Simulation summary

VS (space group P63/mmc) / DFT-r2SCAN / mean CLTE (1000 K) 11.4 ×10⁻⁶ K⁻¹ / mean CLTE (1300 K) 11.5 ×10⁻⁶ K⁻¹
aluminum arsenide (AlAs) / DFT-r2SCAN / mean CLTE (100 K) 0.8 ×10⁻⁶ K⁻¹ / mean CLTE (200 K) 3.4 ×10⁻⁶ K⁻¹ / mean CLTE (300 K) 4.5 ×10⁻⁶ K⁻¹ / mean CLTE (400 K) 5.0 ×10⁻⁶ K⁻¹ / mean CLTE (500 K) 5.2 ×10⁻⁶ K⁻¹ / mean CLTE (700 K) 5.4 ×10⁻⁶ K⁻¹ [measured: linear thermal expansion coefficient 5.2 10⁻⁶/K (sphalerite, 300 to 1100 K, mean, from lattice parameter data)]
spinel ZnSc2O4 / DFT-r2SCAN / mean CLTE (1000 K) 9.1 ×10⁻⁶ K⁻¹ / mean CLTE (1300 K) 9.2 ×10⁻⁶ K⁻¹
CuCd2GaTe4 (space group I-42m) / r2SCAN+rVV10 / mean CLTE (100 K) 4.7 ×10⁻⁶ K⁻¹ / mean CLTE (200 K) 7.1 ×10⁻⁶ K⁻¹ / mean CLTE (300 K) 7.6 ×10⁻⁶ K⁻¹ / mean CLTE (400 K) 7.8 ×10⁻⁶ K⁻¹ / mean CLTE (500 K) 7.9 ×10⁻⁶ K⁻¹ / mean CLTE (700 K) 8.0 ×10⁻⁶ K⁻¹
Ho2Cu2In (space group No. 127) / DFT-r2SCAN / mean CLTE (1000 K) 14.2 ×10⁻⁶ K⁻¹
BaRu2O6 (space group No. 162) / DFT-r2SCAN / mean CLTE (100 K) 1.6 ×10⁻⁶ K⁻¹ / mean CLTE (200 K) 3.1 ×10⁻⁶ K⁻¹ / mean CLTE (300 K) 4.1 ×10⁻⁶ K⁻¹ / mean CLTE (400 K) 4.7 ×10⁻⁶ K⁻¹ / mean CLTE (500 K) 5.0 ×10⁻⁶ K⁻¹ / mean CLTE (700 K) 5.4 ×10⁻⁶ K⁻¹
MnCoGe (space group No. 156) / DFT-r2SCAN / mean CLTE (100 K) 6.6 ×10⁻⁶ K⁻¹ / mean CLTE (200 K) 10.1 ×10⁻⁶ K⁻¹ / mean CLTE (300 K) 11.1 ×10⁻⁶ K⁻¹ / mean CLTE (400 K) 11.5 ×10⁻⁶ K⁻¹ / mean CLTE (500 K) 11.6 ×10⁻⁶ K⁻¹ / mean CLTE (700 K) 11.8 ×10⁻⁶ K⁻¹
kagome-staircase nickel orthovanadate / r2SCAN+U / mean CLTE (100 K) 2.4 ×10⁻⁶ K⁻¹ / mean CLTE (200 K) 5.5 ×10⁻⁶ K⁻¹ / mean CLTE (300 K) 7.1 ×10⁻⁶ K⁻¹ / mean CLTE (400 K) 7.9 ×10⁻⁶ K⁻¹ / mean CLTE (500 K) 8.3 ×10⁻⁶ K⁻¹ / mean CLTE (700 K) 8.8 ×10⁻⁶ K⁻¹ [measured: linear thermal expansion coefficient 8 10⁻⁶/K (295 K)]